Calculated properties

Mg<sub>2</sub>O<sub>4</sub>Zr in C2/m; r²SCAN, quasi-harmonic to first order, at constant pressure, with the electrons' part, if any; constant-pressure heat capacity C<sub>p</sub> at room temperature computed with the r2SCAN functional 131.6 J/(mol K)
Co<sub>3</sub>Ni in P6<sub>3</sub>/mmc, uniaxially strained by -2.4% along [1-100], zero transverse strain; PBEsol+DMFT; γ 77.28 mJ/(mol K²)
SrMoO3 in I4/mcm; PBEsol+DMFT; γ 6.125 mJ/(mol K²); vs observed: SrMoO3 (Imma): Sommerfeld coefficient = 7.9 mJ/(mol K²) (roughly, from the heat capacity, on single crystals)
Cr<sub>3</sub>In<sub>2</sub>O<sub>8</sub> in C2/m; DFT-r2SCAN; E_above_hull 21 meV atom⁻¹; cohesive energy per atom 5.05 eV atom⁻¹; electronic density of states at the Fermi level N(E<sub>F</sub>) 0.35 per eV per atom; band-structure Sommerfeld coefficient γ<sub>band</sub> 10.8 mJ/(mol K²); theoretical density 5.90 g/cc
Ga<sub>2</sub>PdPtZr<sub>2</sub> in Amm2; PBEsol+DMFT; γ 8.118 mJ/(mol K²)
Mg3Pd2Zn9 in Immm; DFT-r2SCAN; E_above_hull 116 meV atom⁻¹; cohesive energy per atom 2.11 eV atom⁻¹; electronic density of states at the Fermi level N(E<sub>F</sub>) 0.33 per eV per atom; band-structure Sommerfeld coefficient γ<sub>band</sub> 10.9 mJ/(mol K²); theoretical density 6.42 g/cc
NbPdTa in P4/nmm, (001)-plane biaxial strain: -1.5%; PBEsol+DMFT; γ 5.064 mJ/(mol K²)
Co21Ga2B6 in Fm-3m; DFT-r2SCAN; volume V at room temperature 9.84 Å^3/atom; theoretical density at a temperature of 300 K 8.39 g/cc; bulk modulus without zero-point or thermal effects 229 GPa; C<sub>el</sub> 20 J/(mol K)
LaCuSi3 in I4mm; r²SCAN, harmonic, at constant volume; C<sub>V</sub>(298 K) from r2SCAN harmonic phonons 114.5 J/(mol K)
AlInSe<sub>2</sub> in I4/mcm; r²SCAN+rVV10; isochoric molar heat capacity at 50 K 40.0 J/(mol K); isochoric molar heat capacity at 100 K 65.2 J/(mol K); isochoric molar heat capacity at 200 K 85.6 J/(mol K); isochoric molar heat capacity at 298 K 92.4 J/(mol K); isochoric molar heat capacity at 600 K 97.6 J/(mol K); isochoric molar heat capacity at 1000 K 99.2 J/(mol K)
Zr4WMn5 in P4/mmm; PBEsol+DMFT; γ 31.25 mJ/(mol K²)
a-B–N–H (49 at.% B, 21 at.% N and 30 at.% H, density 2.651 g/cm³); r²SCAN+rVV10 (remark: a learned potential made the glass; the glass is under strong stress); phonon entropy S<sub>ph</sub> (T = 300 K) 0.538 k_B per atom; zero-point energy (ZPE) 195 meV atom⁻¹
Pd<sub>6</sub>SbTe<sub>2</sub> in I4mm, (001)-plane biaxial strain: +0.5%; PBEsol+DMFT; γ 8.838 mJ/(mol K²)
Hf4RhAg in P4/mmm; PBEsol+DMFT; γ 8.382 mJ/(mol K²)
CPZr<sub>2</sub> in R-3m; DFT-r2SCAN; E_above_hull 51 meV atom⁻¹; cohesive energy per atom 6.82 eV atom⁻¹; electronic density of states at the Fermi level N(E<sub>F</sub>) 0.32 per eV per atom; band-structure Sommerfeld coefficient γ<sub>band</sub> 3.04 mJ/(mol K²); theoretical density 5.96 g/cc
L10 NiPt; DFT-r2SCAN; E_above_hull 0.0 meV atom⁻¹; cohesive energy per atom 5.30 eV atom⁻¹; electronic density of states at the Fermi level N(E<sub>F</sub>) 1.01 per eV per atom; band-structure Sommerfeld coefficient γ<sub>band</sub> 4.74 mJ/(mol K²); theoretical density 16.06 g/cc; SOC-corrected formation energy -0.124 eV atom⁻¹; vs observed: Pt0.5Ni0.5 (alloy, Fm-3m): formation enthalpy = -0.09601 eV/atom (298 K, solid solution, from solid Pt and Ni); Pt0.5Ni0.5 (alloy, disordered fcc, Fm-3m): Sommerfeld coefficient = 12.81 mJ/(mol K²) (polycrystal, disordered, low-temperature specific heat)
Pd<sub>2</sub>Si<sub>2</sub>Sr in I4/mmm; DFT-r2SCAN; isochoric molar heat capacity at 50 K 38.0 J/(mol K); isochoric molar heat capacity at 100 K 77.5 J/(mol K); isochoric molar heat capacity at 200 K 108.0 J/(mol K); isochoric molar heat capacity at 298 K 116.5 J/(mol K); isochoric molar heat capacity at 600 K 122.5 J/(mol K); isochoric molar heat capacity at 1000 K 124.0 J/(mol K)
MgSc2Ru in P4/mmm, on the lattice of MgSc2Zr; PBEsol+DMFT; γ 5.004 mJ/(mol K²)
FeGeTa in Pnma; DFT-r2SCAN; 50 K vibrational entropy 8.1 J/(mol K); 100 K vibrational entropy 29.1 J/(mol K); 200 K vibrational entropy 66.9 J/(mol K); 298 K vibrational entropy 93.6 J/(mol K); 600 K vibrational entropy 144.0 J/(mol K); 1000 K vibrational entropy 181.5 J/(mol K)
Mo<sub>3</sub>Se<sub>3</sub>Tl in P6<sub>3</sub>/m; r²SCAN+rVV10; E_above_hull 0.0 meV atom⁻¹; cohesive energy per atom 4.64 eV atom⁻¹; electronic density of states at the Fermi level N(E<sub>F</sub>) 0.016 per eV per atom; band-structure Sommerfeld coefficient γ<sub>band</sub> 0.28 mJ/(mol K²); theoretical density 7.73 g/cc; SOC-corrected formation energy -0.545 eV atom⁻¹; vs observed: Sommerfeld coefficient = 0.91 mJ/(mol K²) for Tl2Mo6Se6 (with about 6% of the Tl missing, from 1.3 to 10 K, by relaxation calorimetry, on a single crystal)
Al<sub>8</sub>Fe<sub>4</sub>La in I4/mmm, (001) plane strained biaxially by -2.25%, remaining dimensions unchanged; PBEsol+DMFT; γ 125.42 mJ/(mol K²)
S<sub>6</sub>V<sub>2</sub>W in R-3; PBEsol+DMFT; γ 24.930 mJ/(mol K²)
Nb3GaC2 in P63/mmc; DFT-r2SCAN; E_above_hull 0.0 meV atom⁻¹; cohesive energy per atom 6.87 eV atom⁻¹; electronic density of states at the Fermi level N(E<sub>F</sub>) 0.26 per eV per atom; band-structure Sommerfeld coefficient γ<sub>band</sub> 3.66 mJ/(mol K²); theoretical density 7.73 g/cc
CuLaOSe in P4/nmm; DFT-r2SCAN; isochoric molar heat capacity at 50 K 34.8 J/(mol K); isochoric molar heat capacity at 100 K 62.4 J/(mol K); isochoric molar heat capacity at 200 K 84.0 J/(mol K); isochoric molar heat capacity at 298 K 91.6 J/(mol K); isochoric molar heat capacity at 600 K 97.6 J/(mol K); isochoric molar heat capacity at 1000 K 98.8 J/(mol K)
KBa2Zn3F12 in R-3m; DFT-r2SCAN; E_above_hull 72 meV atom⁻¹; cohesive energy per atom 4.11 eV atom⁻¹; electronic density of states at the Fermi level N(E<sub>F</sub>) 0.53 per eV per atom; band-structure Sommerfeld coefficient γ<sub>band</sub> 22.7 mJ/(mol K²); theoretical density 4.67 g/cc
Co<sub>2</sub>MgTa in Fm-3m; PBEsol+DMFT; γ 18.168 mJ/(mol K²)
Au<sub>3</sub>In<sub>4</sub>La<sub>2</sub>Zn in P-4m2; DFT-r2SCAN; E_above_hull 22 meV atom⁻¹; cohesive energy per atom 3.56 eV atom⁻¹; electronic density of states at the Fermi level N(E<sub>F</sub>) 0.45 per eV per atom; band-structure Sommerfeld coefficient γ<sub>band</sub> 10.6 mJ/(mol K²); theoretical density 9.69 g/cc; SOC-corrected formation energy -0.661 eV atom⁻¹
Al<sub>6</sub>CoTaW in P2; PBEsol+DMFT; γ 9.693 mJ/(mol K²)
Ca<sub>2</sub>HfO<sub>4</sub> in Pbca; DFT-r2SCAN; isochoric molar heat capacity at 50 K 20.3 J/(mol K); isochoric molar heat capacity at 100 K 60.2 J/(mol K); isochoric molar heat capacity at 200 K 115.5 J/(mol K); isochoric molar heat capacity at 298 K 141.4 J/(mol K); isochoric molar heat capacity at 600 K 164.5 J/(mol K); isochoric molar heat capacity at 1000 K 170.8 J/(mol K)
Co<sub>4</sub>Pd in C2/m; PBEsol+DMFT; γ 112.20 mJ/(mol K²)
NiPt<sub>2</sub>Sn<sub>4</sub> in R-3m; DFT-r2SCAN; E_above_hull 25 meV atom⁻¹; cohesive energy per atom 4.56 eV atom⁻¹; electronic density of states at the Fermi level N(E<sub>F</sub>) 0.32 per eV per atom; band-structure Sommerfeld coefficient γ<sub>band</sub> 5.32 mJ/(mol K²); theoretical density 10.78 g/cc; SOC-corrected formation energy -0.392 eV atom⁻¹
Ni<sub>3</sub>PdSn<sub>3</sub> in Cm; PBEsol+DMFT; γ 9.338 mJ/(mol K²)